We ran DFT (r2SCAN) on tetragonal CaZn<sub>11</sub> (I4<sub>1</sub>/amd) and found that its formation energy relative to the convex hull is 3 meV per atom, its cohesive energy of the solid is 1.72 eV/atom, its DOS(E<sub>F</sub>) is 0.17 per eV per atom, its unrenormalized Sommerfeld coefficient γ<sub>0</sub> is 4.8 mJ/(mol K²) and its crystal density is 6.78 g cm⁻³.
When orthorhombic PdPt<sub>2</sub>Ni<sub>5</sub> (Cmmm) is calculated with PBEsol+DMFT, the electronic specific heat coefficient is 80.00 mJ/(mol K²).
When monoclinic PdGeS<sub>4</sub> (P2/m) (under 4 GPa) is calculated with PBEsol+DMFT, the electronic specific heat coefficient is 0.828 mJ/(mol K²).
We ran r2SCAN, harmonic, at constant volume on tetragonal Rh<sub>3</sub>CuAl<sub>2</sub> (P4/mmm) (element: Al) and found that its isochoric heat capacity at 298 K from r2SCAN harmonic lattice dynamics is 135.6 J/(mol K).
We ran PET-MAD, harmonic, on a structure that the potential relaxed and DFT didn't on orthorhombic ZrRuP<sub>2</sub> (Pbcn) and found that its upper edge divided by lower edge of the lowest-frequency gap in the phonon spectrum computed with a machine-learning force field (1 without a gap) is 1.04, its E<sub>ZP</sub> (ML potential) is 43.9 meV per atom and its vibrational contribution to the entropy at T = 298 K (ML potential) is 103.6 J/(mol K).
We ran r2SCAN+rVV10 on 2H graphite (C) and found that its 50 K vibrational entropy is 0.3 J/(mol K), its 100 K vibrational entropy is 0.9 J/(mol K), its 200 K vibrational entropy is 3.0 J/(mol K), its 298 K vibrational entropy is 5.7 J/(mol K), its 600 K vibrational entropy is 14.3 J/(mol K) and its 1000 K vibrational entropy is 23.9 J/(mol K). As measured, it has a standard entropy of 5.74 J/(mol K) (graphite, 298.15 K, evaluated compilation).
We ran PBEsol+DMFT on HfVSnS6 (Cm) and found that its electronic specific heat coefficient is 25.794 mJ/(mol K²).
We ran DFT (r2SCAN) on Sc3ZrSn2 (Cmmm) and found that its formation energy relative to the convex hull is 97 meV per atom, its cohesive energy of the solid is 4.61 eV/atom, its DOS(E<sub>F</sub>) is 0.57 per eV per atom, its unrenormalized Sommerfeld coefficient γ<sub>0</sub> is 7.98 mJ/(mol K²), its crystal density is 5.60 g cm⁻³ and its ΔH<sub>f</sub> (incl. SOC) is -0.562 eV/atom.
We ran DFT (r2SCAN) on rhombohedral PdVS<sub>2</sub> (R-3m) and found that its formation energy relative to the convex hull is 137 meV per atom, its cohesive energy of the solid is 4.46 eV/atom, its DOS(E<sub>F</sub>) is 0.39 per eV per atom, its unrenormalized Sommerfeld coefficient γ<sub>0</sub> is 3.64 mJ/(mol K²) and its crystal density is 5.59 g cm⁻³.
We ran DFT (r2SCAN) on trigonal LaAu<sub>2</sub>ZnGa<sub>2</sub> (P-3m1) and found that its formation energy relative to the convex hull is 92 meV per atom, its cohesive energy of the solid is 3.56 eV/atom, its DOS(E<sub>F</sub>) is 0.45 per eV per atom, its unrenormalized Sommerfeld coefficient γ<sub>0</sub> is 6.30 mJ/(mol K²), its crystal density is 10.19 g cm⁻³ and its ΔH<sub>f</sub> (incl. SOC) is -0.586 eV/atom.
When monoclinic La<sub>2</sub>PtAg (P2<sub>1</sub>/m) is calculated with DFT (r2SCAN), the formation energy relative to the convex hull is 0.0 meV per atom, the cohesive energy of the solid is 4.89 eV/atom, the DOS(E<sub>F</sub>) is 0.86 per eV per atom, the unrenormalized Sommerfeld coefficient γ<sub>0</sub> is 8.08 mJ/(mol K²), the crystal density is 8.84 g cm⁻³ and the ΔH<sub>f</sub> (incl. SOC) is -0.780 eV/atom.
We ran DFT (r2SCAN) on amorphous Ni77Y23 (remark: a learned potential made the glass) and found that its lattice vibrational entropy at 300 K is 4.11 k_B per atom and its phonon zero-point energy is 30.8 meV per atom.
We ran DFT (r2SCAN) on tetragonal Gd<sub>2</sub>VZnAs<sub>2</sub>O<sub>2</sub> (P-4m2) and found that its formation energy relative to the convex hull is 56 meV per atom, its cohesive energy of the solid is 5.19 eV/atom, its DOS(E<sub>F</sub>) is 0.31 per eV per atom, its unrenormalized Sommerfeld coefficient γ<sub>0</sub> is 5.84 mJ/(mol K²) and its crystal density is 7.23 g cm⁻³.
We ran PBEsol+DMFT on tetragonal Sr<sub>2</sub>NiO<sub>3</sub>Cl(1 0 0) surface (P4/nmm) (film 7.6 angstroms in thickness) and found that its electronic specific heat coefficient is 45.325 mJ/(mol K²).
We ran DFT (r2SCAN) on Sr3LaAl8 (R3m) and found that its formation energy relative to the convex hull is 14 meV per atom, its cohesive energy of the solid is 3.52 eV/atom, its DOS(E<sub>F</sub>) is 0.40 per eV per atom, its unrenormalized Sommerfeld coefficient γ<sub>0</sub> is 11.3 mJ/(mol K²) and its crystal density is 3.69 g cm⁻³.
We ran DFT (r2SCAN) on tetragonal PdIn<sub>4</sub> (P4/mmm) and found that its cohesive energy of the solid is 3.00 eV/atom, its DOS(E<sub>F</sub>) is 0.41 per eV per atom, its unrenormalized Sommerfeld coefficient γ<sub>0</sub> is 4.90 mJ/(mol K²) and its crystal density is 7.60 g cm⁻³.